First-principles data

- K2Sm2NpSe6 in C2/m, #12: HSE06 (remark: 4f levels left out) computed lowest direct bandgap 2.48 eV
- KO2 in Immm: HSE06 computed lowest direct bandgap 2.31 eV
- ordered Mg0.25Cd0.75Br2 in R-3m, #166: r²SCAN+rVV10 computed lowest direct bandgap 3.55 eV
- In4Sb2Se9 in P-3c1, #165: HSE06 computed lowest direct bandgap 1.14 eV, ρ_calc 5.84 g/cm³, energy relative to the most stable decomposition products 104 meV/atom
- Tl4Si2Te5Se in P-1, #2: HSE06 computed lowest direct bandgap 1.31 eV
- SrRhNpO6 in P-31c, #163: HSE06 computed lowest direct bandgap 1.86 eV, computed SOC-corrected band gap 1.62 eV, computed spin-orbit-corrected direct band-gap energy 1.62 eV
- Sr2Bi2O5 in Pnma, #62: B3LYP computed lowest direct bandgap 3.76 eV
- Fe2Se3 in R-3c, #167: r2SCAN computed lowest direct bandgap 0.40 eV
- CsTlTcBr6 in C2, #5: HSE06 computed lowest direct bandgap 2.31 eV
- K3TlCe2S6 in C2/m, #12: HSE06 computed lowest direct bandgap 1.32 eV, computed SOC-corrected band gap 1.07 eV, computed spin-orbit-corrected direct band-gap energy 1.17 eV
- RbAsSeO6 in P312, #149: r2SCAN computed lowest direct bandgap 3.76 eV
- 2H-CrSe2: HSE06 computed lowest direct bandgap 0.70 eV; vs experimental value: CrSe2 (1H (trigonal prismatic) monolayer, P63/mmc): band gap 0.75 eV (monolayer, film, nanostructure, scanning tunneling spectroscopy)
- YbAlAsO in Pmc2_1, #26: HSE06 computed lowest direct bandgap 1.46 eV, computed SOC-corrected band gap 0.94 eV, computed spin-orbit-corrected direct band-gap energy 1.00 eV
- Cu2InAlSe3S in P1, #1: HSE06 computed lowest direct bandgap 1.59 eV, computed SOC-corrected band gap 1.55 eV
- C17H17NO in P2_1, #4: HSE06 computed lowest direct bandgap 3.69 eV, computed SOC-corrected band gap 3.69 eV
- Y4Se7S in P1: HSE06 computed lowest direct bandgap 1.65 eV, computed SOC-corrected band gap 0.43 eV
- GeAs2Te4 in R-3m, #166: HSE06+D3 computed lowest direct bandgap 0.37 eV, computed SOC-corrected band gap 0.08 eV
- lead-tin yellow type I (Pb2SnO4) in P4_2/mbc, #135: r2SCAN computed lowest direct bandgap 2.78 eV
- LaAlO3 in Cmcm: HSE06 computed lowest direct bandgap 6.08 eV, computed SOC-corrected band gap 6.08 eV; vs experimental value: LaAlO3 (perovskite): band gap 5.6 eV (d-state bandgap); LaAlO3 (rhombohedral perovskite, R-3c): band gap 5.5 eV (single crystal, 300 K, VUV optical absorption)
- LuBi2O4Cl in P4/mmm: HSE06 computed lowest direct bandgap 2.77 eV, computed SOC-corrected band gap 2.28 eV
- MnV3(PO4)6 in P1, #1: r²SCAN+U computed lowest direct bandgap 0.75 eV
- chalcopyrite CdSiSb2: HSE06+D3 computed lowest direct bandgap 1.22 eV, ρ_calc 5.54 g/cm³, energy relative to the most stable decomposition products 105 meV/atom
- Cs2HgPdCl6 in I4/mmm, #139: r²SCAN+rVV10 computed lowest direct bandgap 1.28 eV, computed SOC-corrected band gap 1.11 eV
- V2S9 in C2/c, #15: HSE06 computed lowest direct bandgap 2.37 eV
- cubic perovskite CsPbF3: r2SCAN computed lowest direct bandgap 3.18 eV, computed SOC-corrected band gap 2.06 eV
- AgZnVO4 in I-4, #82: HSE06 computed lowest direct bandgap 3.85 eV, computed SOC-corrected band gap 3.70 eV
- Lu2O3 in Ia-3: HSE06 computed lowest direct bandgap 5.36 eV, computed SOC-corrected band gap 5.32 eV, computed spin-orbit-corrected direct band-gap energy 5.32 eV; vs experimental value: band gap 5.8 eV (cubic)
- NaFeW2O8 in P2/c, #13: r²SCAN+U computed lowest direct bandgap 2.77 eV, computed SOC-corrected band gap 2.72 eV; vs experimental value: band gap 2.3 eV (powder, optical)
- Na2Li2Mn2P2S in I4mm, #107: HSE06 computed lowest direct bandgap 2.00 eV
- NaAuH3 in P-1: r²SCAN+rVV10 computed lowest direct bandgap 2.25 eV, computed SOC-corrected band gap 1.96 eV
- ordered GaAs0.25P0.75 in Amm2, #38: HSE06 computed lowest direct bandgap 2.11 eV, computed SOC-corrected band gap 1.95 eV; vs experimental value: GaAs0.25P0.75 (alloy, F-43m): band gap 2.12 eV (300 K, indirect, single-crystal epitaxial film, optical measurement)
- CsLiZrSe3 in P2_1/m, #11: HSE06 computed lowest direct bandgap 1.80 eV, computed SOC-corrected band gap 1.66 eV, computed spin-orbit-corrected direct band-gap energy 1.68 eV